{"compound": "intermetallic YAg2Au4Al", "space_group": "R-3m", "method": "r2SCAN", "interband ε2 (3 eV)": 6.7, "interband ε2 (5 eV)": 5.9}
{"compound": "Mg2AsN3", "space_group": "Cmc21", "system": "self-trapped hole (STH)", "method": "r2SCAN", "trapping energy [eV]": 0.11, "level above valence band [eV]": 0.90, "distortion energy [eV]": 0.79, "hopping barrier [eV]": 0.05}
{"compound": "intermetallic YScZn4", "space_group": "Immm", "method": "r2SCAN", "wavelength (dip in reflectance) [nm]": 450, "reflectance (dip in reflectance) [%]": 36}
{"compound": "intermetallic Ba2Pd6ZnSn", "space_group": "C2/m", "method": "r2SCAN", "calculated band gap [eV]": 0.00}
{"compound": "Sr2SnS3 (strontium tin sulfide)", "space_group": "Immm", "system": "free carriers (electrons)", "method": "r²SCAN with spin–orbit coupling", "Seebeck coefficient at 600 K (doping 1e+18 per cm³) [μV/K]": -622, "Seebeck coefficient at 600 K (doping 1e+19 per cm³) [μV/K]": -424, "Seebeck coefficient at 600 K (doping 1e+20 per cm³) [μV/K]": -233, "Seebeck coefficient at 600 K (doping 1e+21 per cm³) [μV/K]": -71}
{"compound": "HfNi5P2 (hafnium nickel phosphide)", "space_group": "Immm", "method": "r2SCAN", "remark": "metallic, and in good metals electrons carry most of the heat", "bulk over shear modulus": 2.48, "longitudinal sound speed [km/s]": 5.93, "transverse sound speed [km/s]": 3.04, "mean sound speed [km/s]": 3.40, "Debye temperature [K]": 442, "minimum lattice thermal conductivity [W/(m K)]": 1.3}
{"compound": "Al5P4Sb", "space_group": "R3m", "method": "HISS", "volume [Å³ per atom]": 21.9}
{"compound": "ZnCu2SiTeS3", "space_group": "Cm", "system": "P on the Si site (P_Si)", "method": "r²SCAN with HSE06 band edges", "emission width at 300 K (electron capture at charge +1) [eV]": 0.38}
{"compound": "Mn5Ru3", "space_group": "Pmmm", "method": "r2SCAN", "wavelength (dip in reflectance) [nm]": 560, "reflectance (dip in reflectance) [%]": 50}
{"compound": "rhombohedral NaRhO2(10-14) grown on half-Heusler ZrCoBi(100)", "method": "r²SCAN+rVV10 with HSE06 band edges", "valence offset (film less substrate) [eV]": -0.43, "conduction offset (film less substrate) [eV]": 1.52}
{"compound": "K3MnH5 (potassium manganese hydride)", "space_group": "I4/mcm", "method": "r2SCAN", "bulk modulus [GPa]": 16}
{"compound": "TlAsS2", "space_group": "P21/c", "method": "BEEF-vdW", "volume [Å³ per atom]": 30.6, "experimental value": "volume = 25.86 Å³/atom (diffraction)"}
{"compound": "C10H9Cl2N3O5", "space_group": "P-1", "method": "r²SCAN+rVV10", "calculated band gap [eV]": 1.27}
{"compound": "TiAlSi (titanium aluminum silicide)", "space_group": "P-62m", "method": "PBEsol", "density of states within about 0.2 eV of the Fermi level [states/eV per atom]": 0.824, "shear modulus (Hill average) [GPa]": 45.87, "Young's modulus (Hill average) [GPa]": 123.4, "elastic constant C11 [GPa]": 194.6, "elastic constant C12 [GPa]": 134.6, "elastic constant C13 [GPa]": 89.20}
{"compound": "PtPd2NiGe2 (platinum palladium nickel germanide)", "space_group": "P-4m2", "method": "PBEsol", "resistivity at 300 K [μΩ cm]": 27.8}
{"compound": "LiRhS2", "space_group": "P-3m1", "method": "r2SCAN", "energy of formation [eV per atom]": -0.97}
{"compound": "URb3I2Br6", "space_group": "C2/m", "method": "r²SCAN+U", "net moment [μB per atom]": 0.08}
{"compound": "Ba3CdTa2O9", "space_group": "P-3m1", "system": "(01-12) surface", "method": "r2SCAN", "surface energy [J/m²]": 0.93}
{"compound": "NiPd3Si4 (nickel palladium silicide)", "space_group": "P21/m", "method": "r2SCAN", "electron phonon coupling lambda": 0.35, "three lowest branches share of lambda [%]": 17, "superconducting temperature [K]": 0.00, "superconducting temperature anisotropic [K]": 0.18, "Sommerfeld coefficient with phonon enhancement [mJ/(K² mol of formula units)]": 6.6, "states of both spins at Fermi level [per eV per atom]": 0.26}
{"compound": "BN (boron nitride)", "space_group": "F-43m", "system": "Mg on the B site next to a vacancy on the B sublattice (Mg_B–V_B)", "method": "PBE0", "remark": "Mg_B–v_B can rearrange into a lower defect", "binding energy (positive if they attract) (Mg_B(-1) + v_B(0) → Mg_B–v_B(-1)) [eV]": 0.10, "binding energy (positive if they attract) (Mg_B(-1) + v_B(-1) → Mg_B–v_B(-2)) [eV]": -0.21, "binding energy (positive if they attract) (Mg_B(-1) + v_B(-2) → Mg_B–v_B(-3)) [eV]": -0.22}
{"compound": "Sc4ZrC4 (scandium zirconium carbide)", "space_group": "I4/m", "method": "PBEsol", "bulk modulus [GPa]": 134}
{"compound": "MgTa2O6 (magnesium ditantalate)", "space_group": "P321", "system": "at a temperature of 600 K", "method": "r2SCAN", "frequency below which heat is carried in 100 nm grains (50%) [cm-1]": 67, "frequency below which heat is carried in 100 nm grains (90%) [cm-1]": 226}
{"compound": "SrCu2SnSe4", "space_group": "I222", "method": "r²SCAN+rVV10 shifted to the HSE06 gap", "calculated onset above band gap [eV]": 0.63, "onset of direct absorption at 10 per μm [eV]": 2.34, "direct absorption at 589 nm [per μm]": 3.4, "efficiency of an ideal solar cell 0.5 μm thick by direct absorption [%]": 20.8}
{"compound": "PdNi3Ti2HfAs4", "space_group": "Pm", "method": "r2SCAN", "rms displacement along one axis at 0 K (Hf) [Å]": 0.030, "rms displacement along one axis at 0 K (Ti) [Å]": 0.042, "rms displacement along one axis at 0 K (Ni) [Å]": 0.042, "rms displacement along one axis at 0 K (Pd) [Å]": 0.037, "rms displacement along one axis at 0 K (As) [Å]": 0.037}
{"compound": "intermetallic Ca2Co3Au", "space_group": "R-3m", "system": "ε_biax = -2% in the (10-10) plane", "method": "LDA", "calculated band gap [eV]": 0.00}
{"compound": "Ca2BiO4 (calcium bismuth oxide)", "space_group": "Fd-3m", "system": "(111) surface, top layer half a plane of Ca, then Bi, from the bulk band edges", "method": "HSE06", "surface electron affinity [eV]": 2.97}
{"compound": "intermetallic HfAuAl", "space_group": "P-62m", "method": "r2SCAN", "interband ε2 (0.5 eV)": 40, "interband ε2 (0.75 eV)": 32, "interband ε2 (1 eV)": 26, "interband ε2 (1.25 eV)": 33, "interband ε2 (1.5 eV)": 32, "interband ε2 (2 eV)": 21}
{"compound": "TlAs3O8", "space_group": "P-3", "method": "r2SCAN", "mean Bader basin volume (Tl) [Å³]": 31.8, "mean Bader basin volume (As) [Å³]": 7.1, "mean Bader basin volume (O) [Å³]": 14.8}
{"compound": "Sb(0001) on BeAl2O4(100) (olivine structure)", "method": "r²SCAN+rVV10 with HSE06 band edges", "electron barrier [eV]": 5.64}
{"compound": "fcc Ag(100)/tetragonal Pb2ZrTiO6(100) [perovskite (110)], fit 4", "method": "r²SCAN+rVV10 with HSE06 band edges", "remark": "this method failed a lab check: a barrier's change between two metals on one substrate", "hole barrier [eV]": 2.48}
{"compound": "Gd3CBr5", "space_group": "P-1", "method": "r²SCAN+rVV10", "field gradient Vzz (C) [×10²¹ V/m²]": -1.98, "field gradient's asymmetry (C)": 0.05}
{"compound": "KLiPtF6 (potassium lithium platinum fluoride)", "space_group": "P312", "method": "PBEsol", "calculated smallest direct gap [eV]": 2.816}